Researchers measured Rb2NaTlF6 (cubic elpasolite, Fm-3m, 40 atoms per cell) and found that its volume of the conventional unit cell is 679.8 Å³.
When C6H5NCl2 (P21/c, 56 atoms per cell, 120 K, diffraction) is measured, the volume of the conventional unit cell is 658.7 Å³.